DFT-r2SCAN gives Rh7Ir5 (Cmmm) an energy of formation of 0.0 eV per atom.
r2SCAN+U+rVV10 shifted to the HSE06 gap gives CaMn(HAsO4)2·2H2O (P-1) an onset of direct absorption at 1 per μm of 5.22 eV, a calculated onset above band gap of 1.07 eV, an onset of direct absorption at 10 per μm of 6.76 eV, a direct absorption at 589 nm of 0.00 per μm and an efficiency of an ideal solar cell 0.5 μm thick by direct absorption of 0.0 %.
DFT-r2SCAN predicts that YIn2Sn2 (Cmcm) has a width of hyperbolic range of 0.00 eV and a mean interband ε2 from 800 to 2500 nm of 60.
DFT-r2SCAN gives dibarium ferrite (P1, no. 1) a density of 5.68 g/cm³, an energy above competing phases of 15 meV/atom and a cohesive energy of 5.40 eV/atom.
r2SCAN+rVV10 predicts that hafnium selenite (R3, no. 146) has an electron mass (in the ab plane) of 1.3 m_e and an electron mass (along c) of 1.9 m_e.
r2SCAN+rVV10 gives Br5 Sr1 Y1 (P21/m, no. 11) a hole density of states mass of 5.0 m_e, an effective density of valence states at 300 K of 2.8e+20 per cm³ and a distance to the next valence band of 0.16 eV.
r2SCAN+U+rVV10 gives Cl12 Mn1 V5 (C2/m, no. 12) a hole density of states mass of 4.3 m_e, an effective density of valence states at 300 K of 2.2e+20 per cm³ and a distance to the next valence band of its spin of 0.03 eV.
DFT-r2SCAN gives Ni4 S1 (P-421c, no. 114) a states at the Fermi level per eV per atom of its element (Ni 3d) of 0.80 and a states at the Fermi level per eV per atom of its element (S 3p) of 0.22.
DFT-r2SCAN gives Ag2 S1 Sr6 (P21/c, no. 14) a plasma frequency of 2.00 eV, a rms Fermi velocity of 2.82 ×10⁵ m/s, a resistivity times mean free path of 37.4 ×10⁻¹⁶ Ω m², a lowest plasma frequency of 1.88 eV, a highest plasma frequency of 2.11 eV and a resistivity times mean free path along best axis of 33.9 ×10⁻¹⁶ Ω m².
DFT-r2SCAN predicts that Ba3 Ga1 N3 (P63/m, no. 176) has a highest polar longitudinal frequency of 583 cm-1.
DFT-PBEsol predicts that Ag7 Cu2 Sn3 (P3m1, no. 156) has a volume of 18 Å³ per atom.
rigid-ion Morse (force field) gives Ge1 O4 Si1 (C2/c, no. 15) a volume of 13 Å³ per atom.
r2SCAN+U+rVV10 gives Br6 K1 Mg1 Ti1 (Cc, no. 9) a net moment of 0.1 μB per atom.
SevenNet-l3i5 (machine-learned potential) gives Pt2Pd3 (I4/mmm) (+1% biaxial strain in the (110) plane) a lowest optical phonon at the zone centre (negative if imaginary) of 57.46 cm⁻¹.
In the lab, unstrained YInO3 (hexagonal, P63cm) shows a static permittivity of 10 (298 K, impedance analysis). r2SCAN+D3(BJ) gives yttrium indium oxide (Pnma, no. 62) ((010) plane strained biaxially by -1.6%) a static permittivity of 22.
DFT-r2SCAN predicts that B6 Co12 Dy1 (R-3m, no. 166) has an elastic constant (C11) of 366 GPa, an elastic constant (C12) of 161 GPa, an elastic constant (C13) of 127 GPa, an elastic constant (C33) of 395 GPa, an elastic constant (C44) of 131 GPa and an elastic constant (C14) of -23.2 GPa.
DFT-r2SCAN predicts that Lu1 O12 Y7 (I212121, no. 24) has a field gradient Vzz (Lu) of -12.3 ×10²¹ V/m², a field gradient's asymmetry (Lu) of 0.28, a quadrupole coupling size (Lu) of 1036 MHz and a highest NQR line (Lu) of 220 MHz.
DFT-r2SCAN gives AgAuZn (P63/mmc) a resistivity times mean free path along worst axis of 9.89 ×10⁻¹⁶ Ω m².
Experiment gives Sb2 Sr1 Zn2 (P-3m1) a = 4.5, c = 7.716 Å (polycrystal, powder X-ray diffraction). DFT-r2SCAN gives Sb2 Sr1 Zn2 (P-3m1, no. 164) a lattice constant a of 4.510 Å, a lattice constant c of 7.738 Å, a density of 5.626 g/cm³, a mean distance to the nearest neighbour of 2.835 Å, a shortest distance from Zn to its first shell of neighbours of 2.707 Å and a longest distance from Zn to its first shell of neighbours of 2.791 Å.
r2SCAN+rVV10 gives Br8 Hg1 Sr3 (R-3m, no. 166) a nearest neighbours (Hg–Br) of 2.86 Å and a nearest neighbours (Sr–Br) of 3.00 Å.
r2SCAN+rVV10 gives a cubic SnF3(100)/zinc-blende AlSb(100) stack a work of separation of 1.15 J/m², a shortest distance across of 1.74 Å and an interface dipole of 0.07 eV.
Experimentally, LiGaO2 (Pna21) has a band gap of 5.6 eV (powder, optical band gap). DFT-HSE06 predicts that lithium gallate (P41212, no. 92) has a calculated band gap of 5.1 eV.
r2SCAN with HSE06 band edges gives a Mg-for-Al substitution in Al2 Ga3 P3 S3 (Pmm2, no. 25) (at the chemical potential limit most favorable to the defect) (remark: further charges may be stable) a formation energy with Fermi level at valence band top (charge 0) of 1.34 eV and a formation energy with Fermi level at valence band top (charge -1) of 2.23 eV.
DFT-r2SCAN predicts that the (01-12) surface of PbPtF6 (R-3m) (ending in F over 2 F, from the bulk band edges) has a surface ionization energy of 8.4 eV.